First-principles data

Within r2SCAN, Pr<sub>11</sub>Ni<sub>4</sub>In<sub>9</sub> (Cmmm, orthorhombic) is found to have a density of states at the Fermi level of 0.59 per eV per atom. In the lab, Cs2HgSe2 (Pbam) shows an optical gap of 3.0 eV (at an unstated temperature, by diffuse reflectance, on a powder). Within CAM-B3LYP, Cs<sub>2</sub>HgSe<sub>2</sub> (Pbam, orthorhombic) (at the r2SCAN+rVV10 geometry) is found to have a calculated smallest direct gap of 5.54 eV.